crystal, symmetry, case, functional, remark, result, observed
Cu2HgSnTe4, I-42m, -, HSE06+SOC, -, undoped thermopower S at 300 K with relaxation time inversely proportional to the DOS -175 μV/K; undoped thermopower S at 600 K with relaxation time inversely proportional to the DOS -170 μV/K; undoped thermopower S at 900 K with relaxation time inversely proportional to the DOS -144 μV/K, -
LaAl11, #141, -, r²SCAN, -, ε2^inter(3 eV) 11; ε2^inter(5 eV) 3.0, -
FePd6Pt3, #11, -, r²SCAN, -, principal component of the electric field gradient at the iron site -0.98 ×10²¹ V/m²; asymmetry parameter η of the Fe EFG tensor 0.37, -
Na3Ir2O6, #148, -, r²SCAN, -, conduction-band effective mass parallel to the ab plane 6.6 m_0; electron effective mass me* along the c direction 2.2 m_0, -
BaSnTeO6, #163, -, r²SCAN, -, maximum phonon frequency 692 cm⁻¹; highest LO phonon frequency at Γ 692 cm⁻¹; first moment of the normalized phonon density of states 364 cm⁻¹; Debye temperature from the mean lattice vibrational frequency 698 K; maximum phonon gap 81 cm⁻¹; energy of zero-point lattice vibrations 67.7 meV per atom, -
TaFe5Pt6, Cmmm, -, r²SCAN, -, tantalum site moment -0.40 Bohr magnetons, -
CsSbO(OH)4, #2, -, r²SCAN, -, "m*_DOS,e 0.50 m_0; m*_DOS,h 15.91 m_0; closest approach in energy of the next band to the lowest conduction band in the vicinity of the CBM 2.11 eV; minimum directional electron effective mass 0.45 m_0; electron effective mass in the heaviest direction 0.57 m_0; splitting between the spin-up and spin-down conduction band minima 0.00 eV", -
paolovite (Pd2Sn), -, -, r²SCAN, -, bulk modulus B0 144 GPa, -
Ba3Er2P4S16, Pbcn, -, rVV10, -, lattice constant a 19.196 Å; lattice constant b 10.284 Å; c 12.660 Å, "a = 19.078, b = 10.241, c = 12.568 Å (293 K, diffraction, on the paper's own axes)"
Mo2Mn4Zn3C3, #15, -, r²SCAN, -, mean Mo Bader volume 14.2 Å^3; mean Mn Bader volume 10.3 Å^3; mean Zn Bader volume 15.3 Å^3; mean C Bader volume 9.5 Å^3, -
Mg2ZrTiO6, R3, -1.2% biaxial strain in the (11-20) plane, r²SCAN, doubtful, me* 4.52 m_0, -
CuAlSnSe4, #74, -, WC, -, volume 22.0 A^3/atom, -
HgBiAs, #63, -, r²SCAN+rVV10, -, E_f 0.04 eV/atom, -
La3FeO7, #63, -, r²SCAN+U, -, volume 14.1 A^3/atom, -
NASICON-type NaTi2(AsO4)3, -, -, r²SCAN, has imaginary modes, max. polar LO freq. 1041 cm⁻¹, -
rhombohedral LiTi2(PO4)3, -, -, r²SCAN, -, one-dimensional r.m.s. amplitude of vibration of lithium atoms at 0 K 0.137 Å; one-dimensional r.m.s. amplitude of vibration of titanium atoms at 0 K 0.039 Å; one-dimensional r.m.s. amplitude of vibration of phosphorus atoms at 0 K 0.039 Å; one-dimensional r.m.s. amplitude of vibration of oxygen atoms at 0 K 0.060 Å, -
MgHg2CdSe4, #121, -, r²SCAN+rVV10, -, energy above hull (E_hull) 28 meV per atom; atomisation energy per atom 2.58 eV/atom; mass density 6.32 g/cm^3; SOC-corrected formation energy -0.654 eV/atom, -
Ti4InC2Se, #187, -, r²SCAN+SOC, -, volume 14.2 A^3/atom, -
CoP4O12, #4, -, r²SCAN+U, -, "b-axis hole mass mh,b 4.1 m_0; m*h (∥ [101]) 8.1 m_0", -
Sc3Rh4Zn (10-11), #166, "outermost layer half a plane of Zn, subsurface Rh", r²SCAN, -, work function Φ 3.79 eV, -
TiNiGa (11-21), #189, "outermost layer Ni, subsurface Ga and, on the other side, outermost layer 2 Ni, subsurface 2 Ti", r²SCAN, -, averaged surface energy E_surf 1.89 J/m²; mean tensile surface stress averaged over in-plane directions 1.7 N/m, -
KAg2F3, #36, -, r²SCAN, -, electron DOS effective mass 0.57 m_0; Nc at 300 K 1.1e+19 per cm³; energy distance from the lowest conduction band to the next 3.37 eV; valence-band hole effective mass 4.2 m_0; valence band DOS mass 4.4 m_0; effective DOS Nv (T = 300 K) 2.3e+20 per cm³, -
ZnGaAlO4, #74, Vac_Al, r²SCAN with HSE06 band edges, -, (−2/−3) triple acceptor level above the valence band 2.81 eV; (−2/−3) triple acceptor level below the conduction band 2.29 eV, -
Y3Bi2S, #164, -, r²SCAN+rVV10, -, maximum ρλ over the transport axes 54.7 ×10⁻¹⁶ Ω m², -
In4S3, #62, -, r²SCAN, -, E_f -0.57 eV/atom, -
Ba6IrO2, #15, -, r²SCAN+rVV10, "metallic, and in good metals electrons carry most of the heat", bulk modulus divided by modulus of rigidity 1.75; vl 2.02 km s⁻¹; vt 1.15 km s⁻¹; average acoustic velocity 1.28 km s⁻¹; θ_Debye 109 K; κ_min 0.20 W m⁻¹ K⁻¹, -
NaPbCoH6, #8, -, MGGAC, -, hole eff. mass (directional harmonic avg.) 1.050 m_0, -
Ag2Ga13, #166, -, r²SCAN, -, mean Ag Bader volume 20.2 Å^3; mean Ga Bader volume 19.1 Å^3, -
Na10O3Br4, #139, -, r²SCAN, -, mean Na Bader volume 9.5 Å^3; mean O Bader volume 21.5 Å^3; mean Br Bader volume 44.2 Å^3, -
HfV2O4, #141, -, mBEEF, -, net spin moment 0.00 μB per atom, -
Na2CuAsO4, #1, -, PBEsol, doubtful, hole eff. mass (directional harmonic avg.) 5.573 m_0, -
Mn4SnO8, C2/m, -, r²SCAN+U and HSE06, -, frequency of the most intense IR-active phonon 479 cm⁻¹; maximum IR mode intensity 3700 km/mol; combined IR intensity of all vibrational modes 9799 km/mol; max. polar LO freq. 745 cm⁻¹, -